First-principles data

1. Pb3P4O13 (P-1): r2SCAN volume 14 Å^3/atom [observed: volume = 13.81 Å³/atom (diffraction)]
2. MgTa2(P2O7)3 (P2_1/c): r2SCAN Ta 5d electron count per atom (filled states) 2.3, DOS-weighted average of E − E_VBM over occupied Ta 5d states -4.95 eV, P 3p electron count per atom (filled states) 1.1, DOS-weighted average of E − E_VBM over occupied P 3p states -5.46 eV, O 2p electron count per atom (filled states) 5.0, DOS-weighted average of E − E_VBM over occupied O 2p states -3.01 eV
3. CaCuMnTe3 (P2_1/m), at 300 K: r2SCAN+rVV10 (remark: metallic, and in good metals electrons carry most of the heat; the lattice part leaves out scattering by electrons, so may be too high) lattice heat conductivity 1.0 W m⁻¹ K⁻¹, isotopically pure κ_ph 1.0 W m⁻¹ K⁻¹, lattice thermal conductivity at a grain size of 100 nm 0.85 W m⁻¹ K⁻¹, lattice thermal diffusivity 0.66 mm²/s, volumetric specific heat at constant volume 1.58 MJ/(m³ K), anharmonic phonon line width in % of frequency (heat-capacity-weighted average) 4.5
4. Ag2CuPS4 (I-4): r2SCAN shifted to the HSE06 gap calculated blueshift of the absorption onset from the bandgap 0.21 eV, photon energy at which the direct absorption coefficient reaches 10 μm⁻¹ 3.15 eV, α_dir(589 nm) 0.00 per μm, theoretical maximum power conversion efficiency of a 0.5 μm thick solar cell from direct absorption 10.5 %
5. Ru2FeAl (R-3m): HSE06 electronic density of states near the Fermi level (within about 0.4 eV) 0.430 states/eV per atom, maximum local spin moment 3.510 Bohr magnetons
6. Na2Ga2GeS6 (Fdd2), (111) surface: r2SCAN E_surf 0.4 J/m2
7. Ru4AlSi3 (I4/mmm): r2SCAN absorption cross section per particle volume (C_abs/V) for a small sphere immersed in water, 400 to 700 nm 9.4 μm²/μm³, absorption cross section per particle volume (C_abs/V) for a small sphere immersed in water, 700 to 1350 nm 14 μm²/μm³
8. Na3LiZr3Se8 (R-3m): r2SCAN volume 24 Å^3/atom
9. Pd3Cu2Zn4 (C2/m): r2SCAN absorption cross section per particle volume (C_abs/V) for a small sphere immersed in water, 400 to 700 nm 29 μm²/μm³, absorption cross section per particle volume (C_abs/V) for a small sphere immersed in water, 700 to 1350 nm 2.5 μm²/μm³
10. FeCl3, sheet: r2SCAN (remark: not the ground state) electron affinity 6.6 eV
11. BiMgF5 (P2_1/c): r2SCAN convex hull distance ΔE_hull 69 meV atom⁻¹, crystal binding energy relative to isolated atoms 4.27 eV per atom, density 5.56 g/cm3, E_form (SOC) -2.984 eV per atom
12. ordered ZnS0.75Te0.25 (P-4m2), neutral Zn-on-Te antisite (ZnTe), 32-atom cell, from the pure elements: PBEsol formation energy E_f 2.6 eV
13. Nb2Cr4Si5 (Ibam), (110) facet, top layer Si, then Si and 3 Cr: r2SCAN electron work function 5.0 eV
14. AuSiAs (C2): r2SCAN (remark: signs depend on the cell's orientation) ionic Pockels coefficient r32 -0.05 pm/V, ionic Pockels coefficient r43 0.22 pm/V, ionic Pockels coefficient r12 -0.16 pm/V, ionic Pockels coefficient r61 0.02 pm/V, ionic Pockels coefficient r41 -0.01 pm/V, ionic Pockels coefficient r63 0.25 pm/V
15. Na4OBr2 (I4/mmm): HSE06 calculated smallest direct gap 3.51 eV, calculated band-gap energy (incl. SOC) 3.49 eV
16. CrB-type NbB (Cmcm): rev-vdW-DF2 calculated band gap E_g 0.0 eV [observed: band gap = 0 eV (a metal, no gap)]
17. ErIrB4 (Pbam), partner: Cu(001): r2SCAN+rVV10 r2SCAN+rVV10 work of adhesion W_ad with Cu(001) 3.23 J/m2, r2SCAN+rVV10 wetting ratio with Cu(001) 0.79, γ_int with Cu(001) (r²SCAN+rVV10) 1.92 J/m2
18. CuAu-ordered GaAs0.5P0.5, As-on-Ga antisite (AsGa): r2SCAN with HSE06 band edges (remark: further charges may be stable) zero-phonon line for electron capture in charge state +1 1.07 eV, Franck-Condon shift d_FC for capture of an electron by a center of charge +1 0.20 eV, average phonon energy ⟨ħω⟩ for electron trapping at a defect of charge +1 30 meV, lower limit on the Huang–Rhys factor for electron capture by a center of charge +1 6.5, classical NMP barrier (e⁻ capture, initial charge state +1) 0.97 eV, luminescence peak if a centre of charge +1 captures an electron radiatively 0.87 eV
19. Mg2V2O7 (C2/m): r2SCAN (remark: without LO-TO splitting) ω_max(Γ) 933 cm^-1
20. CuNb13O33 (C2/m): r2SCAN with spin–orbit coupling (remark: The undoped crystal's own electrons and holes change the coefficient by 10 μV/K or more up to 10¹⁹ per cm³ at 900 K, and the second set's often at heavier doping and lower temperature too. Those values, of which some even have their sign reversed, hang on the gap, and on giving electrons and holes the same relaxation time. r2SCAN usually makes a gap too narrow. HSE06 gives these bands a gap of 1.95 eV; The holes are so heavy that they may hop rather than move in bands, which the calculation assumes) undoped Seebeck coefficient at 600 K -670 μV/K, undoped Seebeck coefficient at 900 K -464 μV/K
21. junction between InxGa1−xAs (x = 0.4375) and InxGa1−xAs (x = 0.625) grown on In0.375Ga0.625As(001): HSE06 with spin–orbit coupling conduction band discontinuity ΔE_c (positive if higher in In0.625Ga0.375As) -0.0952 eV, valence band discontinuity ΔE_v (positive if higher in In0.4375Ga0.5625As) -0.0689 eV, calculated bandgap of In0.4375Ga0.5625As 0.723 eV, calculated bandgap of In0.625Ga0.375As 0.559 eV
22. ScPt8 (I4/mmm): r2SCAN mean Bader charge on scandium atoms 1.71 e, mean Bader charge on platinum atoms -0.21 e
23. P6/mmm YCu5(10-10) on I41/a CaWO4(101): r2SCAN+rVV10 shortest interfacial contact distance 2.23 Å, interface dipole barrier 1.55 eV
24. TiCoNiGe (I-4m2): r2SCAN magnetization 0.29 T, spin polarization of the density of states at the Fermi level -35 %
25. chalcopyrite CuGaSe2 (I-42d), +1% biaxial strain in the (100) plane, other dimensions held: HSE06 wavenumber of the lowest-lying optical phonon at the Brillouin zone centre (negative if imaginary) 64.98 cm^-1
26. Cs12Hg11GeSb12Se36 (Cm): HSE06 calculated band-gap energy (incl. SOC) 1.69 eV, density 5.46 g/cm3, energy relative to competing phases 46 meV atom⁻¹
27. Tl2AgVS4 (C2/c): r2SCAN+rVV10 calculated smallest direct gap 1.42 eV, calculated band-gap energy (incl. SOC) 1.28 eV
28. MnIrO4 (I4_1md): r2SCAN+U electric field gradient V_zz at Mn -3.26 ×10²¹ V/m², magnitude of C_Q(Mn) 26.0 MHz, highest ν_NQR(Mn) 7.20 MHz
29. beta-Ta2N, substitutional Ga on the Ta site (GaTa), 16.7% Ga: r2SCAN electronic density of states near the Fermi level (within about 0.4 eV) 0.321 states/eV per atom
30. Ir2Ge5 (C2/c): HSE06 calculated band gap E_g 0.0 eV
31. SnPt3S3Se5 (Pm): r2SCAN+rVV10 calculated direct band gap 0.879 eV
32. FeCoGaSi (F-43m): r2SCAN mean Bader charge on iron atoms -0.24 e, mean Bader charge on cobalt atoms -0.44 e, mean Bader charge on gallium atoms 0.46 e, mean Bader charge on silicon atoms 0.21 e